First-principles data

formula & symmetry & theory & result & experiment \\
\hline
orthorhombic KAgF3 & Pnma, no. 62 & HSE06 & sizes of the largest moments within atomic spheres (Ag) 0.58 μB; sizes of the largest moments within atomic spheres (F) 0.10 μB & ordered moment = 0.47 μB (orthorhombic distorted perovskite, for Ag, 2 K, powder neutron diffraction) \\
YMn3Al4O12 & Im-3 & HSE06 & sizes of the largest moments within atomic spheres (Mn) 3.36 μB & - \\
monoclinic KSrMnCl5 & C2/c, no. 15 & HSE06 & sizes of the largest moments within atomic spheres (Mn) 4.35 μB & - \\
tetragonal TiNbF6 & I4/mmm, no. 139 & HSE06 & sizes of the largest moments within atomic spheres (Nb) 0.98 μB; sizes of the largest moments within atomic spheres (Ti) 0.76 μB & - \\
monoclinic RbCr(C2O4)2·2H2O & C2/m, no. 12 & HSE06 & sizes of the largest moments within atomic spheres (Cr) 2.46 μB & - \\
tetragonal Sr10CuFe4O20 & I4/m, no. 87 & HSE06 & sizes of the largest moments within atomic spheres (Fe) 3.26 μB; sizes of the largest moments within atomic spheres (Cu) 0.96 μB; sizes of the largest moments within atomic spheres (O) 0.13 μB & - \\
Ag3UCl2F6 & C2/m & HSE06 & sizes of the largest moments within atomic spheres (U) 0.86 μB & - \\
trigonal Sr3Ni2PuO9 & P-3m1, no. 164 & HSE06 & sizes of the largest moments within atomic spheres (Pu) 1.68 μB; sizes of the largest moments within atomic spheres (Ni) 1.45 μB; sizes of the largest moments within atomic spheres (O) 0.14 μB & - \\
tetragonal Rb2NaNi2F7 & I4/mmm, no. 139 & HSE06 & sizes of the largest moments within atomic spheres (Ni) 1.74 μB & - \\
AgFeO2 & C2/c & HSE06 & sizes of the largest moments within atomic spheres (Fe) 4.04 μB; sizes of the largest moments within atomic spheres (O) 0.28 μB & - \\
orthorhombic K2VF5 & Immm, no. 71 & HSE06 & sizes of the largest moments within atomic spheres (V) 1.53 μB & - \\
CsCaCrCl6 & P312 & HSE06 & sizes of the largest moments within atomic spheres (Cr) 2.78 μB & - \\
Cs2Cu3SnF12 & R-3m & HSE06 & sizes of the largest moments within atomic spheres (Cu) 0.82 μB & Cs2Cu3SnF12 (monoclinic low-temperature phase, P21/c): ordered moment = 0.52 μB (for Cu, 10 K, neutron powder diffraction) \\
triclinic V4OF11 & P1, no. 1 & HSE06 & sizes of the largest moments within atomic spheres (V) 1.54 μB; sizes of the largest moments within atomic spheres (O) 0.17 μB & - \\
orthorhombic Co2NiSi2 & Pmma, no. 51 & HSE06 & sizes of the largest moments within atomic spheres (Co) 1.17 μB; sizes of the largest moments within atomic spheres (Ni) 0.28 μB & - \\
triclinic CsLiCuBr4 & P-1, no. 2 & HSE06 & sizes of the largest moments within atomic spheres (Cu) 0.58 μB & - \\